Simulation summary

| Crystal | Symmetry | Case | Theory | Remark | Result | measured |
|---|---|---|---|---|---|---|
| Ba2V5Sb5 | I4/m | - | r2SCAN meta-GGA | - | bulk modulus 39 GPa | - |
| PrGa2Al2 | I4/mmm | - | r2SCAN meta-GGA | - | plasma frequency 5.49 eV; rms Fermi velocity 7.37 ×10⁵ m/s; resistivity times mean free path 12.9 ×10⁻¹⁶ Ω m²; lowest plasma frequency 4.96 eV; highest plasma frequency 6.42 eV; resistivity times mean free path along best axis 9.87 ×10⁻¹⁶ Ω m² | - |
| Ca2Cu5Ga4 | Fmmm | - | r2SCAN meta-GGA | - | field gradient Vzz (Ca) 1.69 ×10²¹ V/m²; field gradient's asymmetry (Ca) 0.23; quadrupole coupling size (Ca) 1.67 MHz; highest NQR line (Ca) 0.355 MHz; field gradient Vzz (Ga) -8.54 ×10²¹ V/m²; field gradient's asymmetry (Ga) 0.36 | - |
| Sr6InCr(BO3)6 | R-3 | - | r2SCAN+U | - | net moment 0.09 μB/atom | - |
| La5Ta2O12 | C2/m | - | r2SCAN meta-GGA | - | bulk modulus 142 GPa | - |
| La2Mn3Cu9P7 | P-6 | - | r2SCAN meta-GGA | - | absorption of a small sphere in water (400 to 700 nm) 11 μm²/μm³; absorption of a small sphere in water (700 to 1350 nm) 2.9 μm²/μm³ | - |
| ZnSnSiO5 | C2/c | - | SG4 | doubtful | hole mass (harmonic mean over directions) 1.410 m_e | - |
| Mn3Rh4Ge | Im-3m | - | r2SCAN+rVV10 | - | net moment 1.66 μB/atom | - |
| Sc2Cu2P3 | C2/m | - | r2SCAN meta-GGA | - | absorption of a small sphere in water (400 to 700 nm) 13 μm²/μm³; absorption of a small sphere in water (700 to 1350 nm) 3.9 μm²/μm³ | - |
| CuMg2GaSe4 | I-42m | Cu vacancy, in the growth that favours it most | r2SCAN with HSE06 band edges | - | formation energy with Fermi level in mid gap 0.04 eV | - |
| CaAu2(SO4)4 | C2/m | - | r2SCAN meta-GGA | - | elastic constant (C46) 2.4 GPa | - |
| 4H-silicon carbide | P63mc | (P_C–H_i) defect complex | HSE06 hybrid DFT | shallow levels aren't counted | highest stable charge 2 e; lowest stable charge 0 e | - |
| V on diamond(001) | - | - | r2SCAN with HSE06 band edges | this method failed its lab check | electron barrier 3.99 eV; hole barrier 1.31 eV | - |
| Pd12PtAu3 | P4/mmm | - | r2SCAN meta-GGA | metallic, and in good metals electrons carry most of the heat | bulk over shear modulus 3.67; longitudinal sound speed 4.22 km/s; transverse sound speed 1.89 km/s; mean sound speed 2.13 km/s; Debye temperature 254 K; minimum lattice thermal conductivity 0.72 W/(m K) | - |
| Rb5HBr3F | Cm | - | SevenNet-l3i5 (machine-learned potential) | without LO-TO splitting | top optical phonon 694 cm-1 | - |
| RbSnPO4 | P21/m | - | r2SCAN meta-GGA | - | mean electron mass 1.00 m_e | - |
| Ti2FePtSb2 | I-42d | - | HSE06 hybrid DFT | - | computed least direct gap 1.62 eV; computed band gap with spin-orbit coupling 1.55 eV; computed least direct gap with spin-orbit coupling 1.57 eV | - |
| CNAS (Ca3Al3Si2NbO14) | - | In_Al, 1 out of 6 | HSE06 hybrid DFT | - | lattice constant a 8.088 Å; lattice constant c 4.974 Å; mean distance from the doped site to its 4 nearest neighbours 2.062 Å; change in volume per atom 3.080 % | - |
| UIr | Cmcm | - | r2SCAN meta-GGA | - | bulk modulus 147 GPa | - |
| Sr2InBi4 | I4/mmm | - | r2SCAN+rVV10 | - | mean Bader basin volume (Sr) 20.9 Å³; mean Bader basin volume (In) 29.0 Å³; mean Bader basin volume (Bi) 41.6 Å³ | - |
| TaMoRh2 | P4/mmm | at 7.5 GPa | r2SCAN meta-GGA | - | density of states within about 0.4 eV of the Fermi level 0.655 states/eV per atom | - |
| Mg3(SO4)2(SeO4) | I41/amd | - | HSEsol | - | density 3.62 g/cm³; energy above competing phases 83 meV/atom | - |
| CuInSiSe4 | I-4 | - | r2SCAN+rVV10 and r2SCAN | - | electron Frohlich coupling 0.378; electron polaron binding 9.4 meV; electron polaron mass 0.21 m_e; hole Frohlich coupling 0.705; hole polaron binding 18 meV; hole polaron mass 0.92 m_e | - |
| CuPdIn | C2/m | - | AM05 | - | density of states within about 0.2 eV of the Fermi level 0.394 states/eV per atom | - |
| zinc orthotitanate | Fd-3m | - | r2SCAN meta-GGA | - | static permittivity 14.1 | Zn2TiO4 (alloy, Fd-3m): static permittivity 20 (dielectric resonator) |
| BiAlF6 | R-3 | at 16 GPa | PET-MAD-S 1.6 (machine-learned potential) | - | volume 10.8 Å³/atom | - |
| kesterite Ag2ZnSnTe4 | - | Vac_Sn, growth conditions giving the lowest defect formation energy | r2SCAN+rVV10 with HSE06 band edges | further charges may be stable | formation energy with Fermi level at valence band top (charge -4) 5.55 eV | - |
| Sr2Au9Bi | R-3m | - | r2SCAN meta-GGA | - | resistivity times mean free path along worst axis 34.1 ×10⁻¹⁶ Ω m² | - |
| CaPdBi | Pnma | - | r2SCAN meta-GGA | - | states at the Fermi level per eV per atom of its element (Ca 3d) 0.33; states at the Fermi level per eV per atom of its element (Pd 4d) 0.35; states at the Fermi level per eV per atom of its element (Bi 6s) 0.031; states at the Fermi level per eV per atom of its element (Bi 6p) 0.65 | - |
| NaPb2IrO6 | R3 | - | HSE06 hybrid DFT | - | sizes of the largest moments within atomic spheres (Ir) 0.87 μB; sizes of the largest moments within atomic spheres (O) 0.13 μB | - |
| CaCu3Ga2Ta2O12 | Pn-3 | at 300 K | r2SCAN meta-GGA | - | cubic forces at classical thermal displacements percent of harmonic 15; four phonon percent of heat carrying phonons scattering 4; tunnelling percent of conductivity 10 | - |
| HgCu | R-3m | - | vdW-DF-cx | - | computed band gap 0.00 eV | - |